First-principles data

Compound & Space group & Case & Functional & Remark & Result & experimental value \\
\hline
La$_{2}$TlO$_{4}$F & C2/m, no. 12 & - & r²SCAN & - & lowest optical phonon at the zone centre (negative if imaginary) 56.35 cm⁻¹; mean electronic relative permittivity 4.968; long-wavelength refractive index (mean over directions) 2.229 & - \\
ordered Ba$_{0.5}$Sr$_{0.5}$O & R$\bar{3}$m, no. 166 & iron substituting for strontium & r2SCAN with HSE06 band edges & - & transition level below conduction band (+4/+3) 3.87 eV; transition level below conduction band (+3/+2) 3.49 eV; transition level above valence band (+2/+1) 1.31 eV; transition level below conduction band (+2/+1) 2.69 eV & - \\
CSi$_{2}$ & I4$_{1}$/amd, no. 141 & - & r²SCAN & - & density of states within about 0.2 eV of the Fermi level 0.141 states/eV per atom & - \\
Rb3K2NpS6 & C2/m & 237Np Mössbauer spectrum & r2SCAN+rVV10 & - & isomer shift against NpAl2 (Np) -48 mm/s & - \\
CoRu$_{7}$ & P$\bar{6}$m2, no. 187 & - & r²SCAN & - & mean linear thermal expansion (1000 K) 8.0 ppm/K; mean linear thermal expansion (1300 K) 8.2 ppm/K & - \\
BaAsN & C2/m, no. 12 & - & r2SCAN+rVV10 & - & permittivity at 633 nm (ε1) -0.20; permittivity at 633 nm (ε2) 6.9 & - \\
RbPt$_{2}$S$_{3}$ & R$\bar{3}$m, no. 166 & phosphorus substituting for sulfur, in the growth limit that most favours this defect & r2SCAN with HSE06 band edges & - & formation energy with Fermi level at valence band top (charge +1) 0.44 eV; formation energy with Fermi level at valence band top (charge 0) 1.18 eV; formation energy with Fermi level at valence band top (charge -1) 2.50 eV & - \\
Zn$_{6}$SSe$_{4}$Te & P3m1, no. 156 & - & Stillinger-Weber (force field) & without LO-TO splitting & highest zone-center phonon frequency 426 cm-1 & - \\
MnAm2O2Se2 & P-4m2 & - & r²SCAN & - & formation energy -2.29 eV/atom & - \\
BaHoAgSe$_{2}$S & Cmcm, no. 63 & - & r2SCAN+rVV10 & 4f levels left out & energy above hull 0.0 meV/atom; density 6.56 g/cm³ & - \\
BPS$_{4}$ & I222, no. 23 & - & r²SCAN & - & refractive indices for light polarised (along a) 2.405; refractive indices for light polarised (along b) 1.891; refractive indices for light polarised (along c) 1.961 & - \\
Y$_{8}$InSn$_{5}$ & I$\bar{4}$, no. 82 & neutral yttrium-on-tin antisite defect (site 2 of 2), 28-atom cell, μ$_{i}$ = μ$_{i}$(pure element) & HSE06 & doubtful: it includes the strain energy of another functional's geometry & formation energy 3.65 eV & - \\
K$_{2}$LaCl$_{5}$ & Pnma, no. 62 & - & r2SCAN+rVV10 & - & highest phonon frequency 260 cm-1; highest longitudinal phonon frequency at gamma 260 cm-1; mean phonon frequency 136 cm-1; Debye temperature of the mean phonon frequency 260 K; widest phonon gap 0 cm-1; zero point energy 25.2 meV/atom & - \\
NdTe (100)/Nb$_{2}$GaC (0001) & - & - & r2SCAN+rVV10 & - & work of separation 2.25 J/m²; shortest distance across 2.83 Å; contact potential -1.79 eV & - \\
F-43m InP(111)B on Pnma PbBr2(001) & - & - & r2SCAN+rVV10 & - & work of separation 0.461 J/m²; shortest distance across 2.68 Å; interface dipole 0.347 eV & - \\
Rb$_{2}$CdBr$_{4}$ & P2$_{1}$/m, no. 11 & - & r2SCAN+rVV10 & - & volume 36.5 Å³/atom & - \\
Ir$_{2}$Zn$_{5}$Ga & Immm, no. 71 & - & r²SCAN & - & colour CIELAB (L*) 75; colour CIELAB (a*) 1; colour CIELAB (b*) 5; colour CIELAB (C*) 5 & - \\
FrNiVF6 & Imma & - & r2SCAN+U & - & field gradient Vzz (Fr) -3.26 ×10²¹ V/m²; field gradient's asymmetry (Fr) 0.79; field gradient Vzz (Ni) -3.81 ×10²¹ V/m²; field gradient's asymmetry (Ni) 0.08; quadrupole coupling size (Ni) 14.9 MHz; highest NQR line (Ni) 7.47 MHz & - \\
BN on SiH & - & - & r2SCAN+rVV10 with HSE06 band edges & - & electron barrier from the lower sheet into the upper 1.61 eV & - \\
KAu(IO3)4 & C2 & (100) surface, ending in half a plane of O over half a plane of O and I & r²SCAN & - & filled surface states above valence top 0.23 eV; tensile surface stress averaged over directions 0.6 N/m & - \\
Ce$_{2}$Ni$_{5}$C$_{3}$ & P4/mbm, no. 127 & - & r²SCAN & - & magnetisation 0.15 T; spin polarisation at Fermi level 65 % & - \\
ordered Hf$_{0.5}$Zr$_{0.5}$Ir & Cmcm, no. 63 & - & r²SCAN & - & nearest neighbours (Hf–Ir) 2.68 Å; nearest neighbours (Zr–Ir) 2.70 Å & - \\
C$_{2}$H$_{4}$O$_{2}$ & Pna2$_{1}$, no. 33 & - & r2SCAN+rVV10 & - & vibrational free energy (50 K) 214 meV/atom; vibrational free energy (100 K) 212 meV/atom; vibrational free energy (200 K) 205 meV/atom; vibrational free energy (298 K) 194 meV/atom; vibrational free energy (600 K) 139 meV/atom; vibrational free energy (1000 K) 31 meV/atom & - \\
pyrochlore AgSbO$_{3}$ & - & - & r2SCANh & - & volume 13.5 Å³/atom & volume 13.44 Å³/atom (298 K, diffraction) \\